- CaSnSeTe in #25: r2SCAN mean atomic volume 31 Å^3/atom
- Ca-Sc compound CaSc2 in #129: r2SCAN bulk resistivity times mean free path along the axis where the product is largest 73.9 ×10⁻¹⁶ Ω m², spin polarization of the current -53 %
- CuNb2Sb3 in P-4m2: SOGGA mean atomic volume 19 Å^3/atom
- cooperite (PtS), at 3 GPa: HSE06 mean atomic volume 18 Å^3/atom [experiment: PtS (P42/mmc) at ambient pressure: volume 18.36 Å³/atom (diffraction)]
- Al3Ga3S6TeSe2 in #8, +2% biaxial strain in the (001) plane: PET-OMAD-S (machine-learned potential) E(ε) − E(0) 4.044 meV/atom, direction-averaged in-plane stress σ_ip (positive for tension) 1.367 GPa
- CoInTaS3 (cobalt indium tantalum sulfide) in #11: HSE06 computed band gap E_g 0.1 eV
- SiSe2 in #14, B incorporated on the Si sublattice (BSi), site 4e at 0.36 0.2 0.36, in the growth that favours it most: r2SCAN+rVV10 with HSE06 band edges formation energy at the VBM for charge state +1 0.86 eV, formation energy at the VBM for charge state 0 0.87 eV, formation energy at the VBM for charge state -1 1.96 eV
- Ca3BiTe (calcium bismuth telluride) in #64, at 600 K: r2SCAN+rVV10 frequency at which the normalised accumulated lattice thermal conductivity for 100 nm crystallites reaches 50% 33 cm^-1, frequency at which the normalised accumulated lattice thermal conductivity for 100 nm crystallites reaches 90% 106 cm^-1
- CuPdP2O7 in #15: r2SCAN shifted to the HSE06 gap absorption threshold for vertical transitions at α = 1 μm⁻¹ 3.34 eV, computed E_onset − E_g 0.17 eV, absorption threshold for vertical transitions at α = 10 μm⁻¹ 3.50 eV, direct contribution to the absorption coefficient at 589 nm 0.00 per μm, maximum theoretical PV efficiency for a 0.5-micrometer-thick absorber (direct absorption only) 2.0 %
- Pd-Ag compound PdAg2 in #12: r2SCAN λ_e-ph 0.09, percentage of the electron-phonon coupling constant λ from the three lowest branches 19 %, superconducting T_c 0.00 K, T_c (anisotropic) 0.00 K, phonon-enhanced Sommerfeld coefficient 2.2 mJ/(K² mol of formula units), spin-summed density of states at the Fermi energy 0.28 per eV per atom
- MgAgHf2Zr2Pd2 in #99, 3 + 3 superlattice: r2SCAN computed band gap E_g 0.0 eV
- SrLaCuTe2S in #63: r2SCAN+rVV10 mean atomic volume 28 Å^3/atom
- L10 VIr: HISS+SOC electronic DOS in a window of about ±0.2 eV centered on the Fermi energy 0.738 states/eV per atom, avg. Fermi velocity v_F 5.720 10⁵ m/s
- CuC6O4N8H4 in #2: r2SCAN+rVV10 E_f 0.1 eV/atom
- MgCoGaO4 in P4122: r2SCAN+U mean Bader charge on magnesium atoms 1.75 e, mean Bader charge on cobalt atoms 1.52 e, mean Bader charge on gallium atoms 1.93 e, mean Bader charge on oxygen atoms -1.30 e
- ordered Sn0.375Si0.125Ge0.5 in #38, +1% biaxial strain in the (100) plane, other dimensions held: PBEsol electronic DOS in a window of about ±0.2 eV centered on the Fermi energy 0.091 states/eV per atom, E(ε) − E(0) 2.171 meV/atom, direction-averaged in-plane stress σ_ip (positive for tension) 1.275 GPa
- Hf5Ru4Ni in P4/mmm, (110) surface, 9.0 Å film: r2SCAN+rVV10 workfunction 4.4 eV
- ordered SrS0.5Te0.5 in #166: PBEsol lowest optical phonon frequency at Γ (imaginary shown as negative) 98.66 cm^-1, Tr(κ_L)/3 at 300 K 3.855 W/mK, phonon thermal conductivity κ_ph in the plane normal to c at 300 K 3.565 W/mK, c-axis κ_lat at 300 K 4.435 W/mK, isotropic average of the lattice thermal conductivity tensor at 300 K in the absence of isotopic disorder 3.911 W/mK
- amorphous Si39Al32Sc21La8 oxynitride with 11% N: r2SCAN (remark: a learned potential made the glass) energy of formation (E_form) -2.982 eV/atom
- Pd-Ag-Au compound Pd5Ag3Au4 in #25, (1 0 0) slab: r2SCAN surface energy 1.4 J/m²
- Ti2I2BrCl in Pmn21: r2SCAN+U+rVV10 number of electrons in occupied 3d states per Ti atom 2.7, normalized first moment of the occupied Ti 3d projected density of states about the VBM -1.11 eV, number of electrons in occupied 5p states per I atom 5.4, normalized first moment of the occupied I 5p projected density of states about the VBM -2.92 eV, number of electrons in occupied 4p states per Br atom 5.5, normalized first moment of the occupied Br 4p projected density of states about the VBM -3.79 eV
- CaAt2 in P-3m1: r2SCAN+rVV10 d_NN(Ca–At) 3.23 Å
- W-Ru-Pt compound WRu2Pt in #123: r2SCAN Drude plasma energy ħΩ_p 5.67 eV, √⟨v_F²⟩ 6.70 ×10⁵ m/s, product of resistivity and mean free path 11.0 ×10⁻¹⁶ Ω m², lowest free-carrier plasma energy 5.34 eV, highest plasma frequency ω_p in any direction 5.83 eV, ρ_0λ along the best axis 10.3 ×10⁻¹⁶ Ω m²
- C15H15N3OS in #2: r2SCAN + spin-orbit coupling spin-orbit-induced spin splitting in the valence band 0.00 meV, linear spin-splitting coefficient for holes 0.00 eV Å, spin splitting Δ_CB 0.00 meV, conduction-band spin-splitting constant α 0.00 eV Å